DFT results

HSE06 predicts that Sr₂CAs₂ClBr (Cm, No. 8) (uniaxial strain ε = -1% along [010]) has a volume of 29.8 Å³/atom.
r²SCAN+rVV10 gives KSrBi (Pnma, No. 62) a volume of 41.0 Å³/atom.
r²SCAN gives NbRhCo4 (F-43m) a volume of 12.4 Å³/atom.
HISS gives Sc₄SnSe₃ (Cmmm, No. 65) a volume of 21.5 Å³/atom.
PBEsol gives L10 VPt a volume of 13.7 Å³/atom. Measurements on it find a volume of 14.08 Å³/atom (diffraction).
r²SCAN+rVV10 predicts that a random alloy of Mo0.938Cr0.062Te2 (P63/mmc) has a volume of 25.7 Å³/atom.
r²SCAN+rVV10 gives YbTe2 (P4/nmm) a volume of 29.0 Å³/atom.
PBEsol gives VB (P2₁/m, No. 11) a volume of 8.9 Å³/atom. When VB (Cmcm) is measured, the volume is 9.43 Å³/atom (diffraction).